2H β-GaSe, -0.5% [0001] uniaxial strain | B3LYP | strong optical absorption onset E_onset at 10 μm⁻¹: 3.831 eV | reflectance at 589 nm: 22.22 % | index of refraction at 589 nm: 2.783 | imaginary part of the refractive index at 589 nm: 0.002 | index of refraction at 193 nm: 2.027 | imaginary part of the refractive index at 193 nm: 2.166; vs lab value: unstrained GaSe (phase not stated): refractive index 3 (at 514 nm, coarsely rounded value)
NaGd(SO4)2 (P21/m) | DFT-r2SCAN | spontaneous magnetization: 0.53 T
YScPdZn (Amm2) | DFT-PBEsol | electronic density of states near the Fermi level (within about 0.2 eV): 0.904 states/eV per atom | average Fermi velocity: 2.841 10⁵ m/s | polycrystalline shear modulus in the Voigt-Reuss-Hill approximation: 18.07 GPa | Young's modulus (Voigt–Reuss–Hill average): 50.49 GPa | direction-averaged ω_p: 3.564 eV | direction-averaged ρλ: 13.61 10⁻¹⁶ Ω m²
a-(HfO₂)₀.₇(BaO)₀.₃ | r²SCAN+rVV10 (remark: a learned potential made the glass) | constant-volume specific heat (harmonic approximation, 500 K): 0.317 J/(g K) | constant-volume specific heat (harmonic approximation, 600 K): 0.326 J/(g K)
rubidium sodium chromium chloride Rb₂NaCrCl₆ (Fm3̄m, #225) | r²SCAN+U+rVV10 | average Bader volume of Rb: 27.7 Å^3 | average Bader volume of Na: 8.4 Å^3 | average Bader volume of Cr: 9.0 Å^3 | average Bader volume of Cl: 30.2 Å^3
GeS₂ (I4̄2d, #122), (110)-plane biaxial strain: +2.4% | DFT-HSE06 | lattice parameter along the a axis: 5.741 angstrom | cell parameter along the c axis: 9.229 angstrom | ρ: 2.989 g/cc | mean distance to the closest neighbouring atom: 2.230 angstrom | minimum first-shell coordination distance d_min of Ge: 2.230 angstrom | distance from germanium to the furthest atom in its first coordination sphere: 2.233 angstrom; vs lab value: unstrained GeS2 (I-42d): a = 5.48, c = 9.143 Å (diffraction); unstrained GeS2 (β (low-temperature form)): density 2.99 g/cm³
potassium gold chloride KAuCl₄ (P2₁/c, #14) | r²SCAN+rVV10 | m_e*[010]: 0.78 m0 | m_e* at 4° from the ab-plane normal: 1.1 m0 | m_e* (4° from [100]): 1.6 m0
Ba2HfO4 (I4/mmm), N on O's site, site 4c at 0 0.5 0, in the growth that favours it most | r²SCAN with HSE06 band edges | defect formation energy at mid-gap: 1.17 eV
calcium gallium nitride Ca₅Ga₂N₄ (Cmce, #64) | DFT-r2SCAN | N(E_F): 0.22 per eV per atom
titanium rhodium zinc silicide TiRh₄Zn₂Si (P4/mmm, #123) | DFT-r2SCAN | interband imaginary permittivity ε″ at 0.5 eV: 14 | interband imaginary permittivity ε″ at 0.75 eV: 20 | interband imaginary permittivity ε″ at 1 eV: 21 | interband imaginary permittivity ε″ at 1.25 eV: 20 | interband imaginary permittivity ε″ at 1.5 eV: 21 | interband imaginary permittivity ε″ at 2 eV: 20
TiTeSe (P21/m) | r²SCAN+rVV10 | elastic constant C44: 12.1 GPa | elastic constant C55: 11.7 GPa | elastic constant C66: 37.9 GPa | elastic constant C15: 3.5 GPa | elastic constant C25: -3.4 GPa | elastic constant C35: 3.6 GPa
Sn₂CaSe₂S (Amm2, #38) | DFT-HSE06 | ΔH_f: -0.99 eV atom⁻¹
intermetallic MgTa₃Ru₄ (I4/mmm, #139) | DFT-r2SCAN | elastic constant C11: 392 GPa | elastic constant C12: 166 GPa | elastic constant C13: 165 GPa | elastic constant C33: 406 GPa | elastic constant C44: 113 GPa | elastic constant C66: 108 GPa
YB₃H₁₂ (Fm3̄c, #226), V_B center | r²SCAN with HSE06 band edges | 0–0 transition energy for hole capture starting from charge state 0: 4.77 eV | vertical emission energy for radiative hole capture by the 0 state: 4.01 eV | emission FWHM at room temperature for hole capture in charge state 0: 0.80 eV
sodium gallium sulfide NaGaS₂ (I4̄2d, #122) | strained cells' levels (r²SCAN, without spin-orbit coupling) | deformation potential constant for holes: 1.3 eV
barium zinc tungsten oxide Ba₂ZnWO₆ (Fm3̄m, #225) | DFT-r2SCAN | ΔE(VB1–VB2): 0.00 eV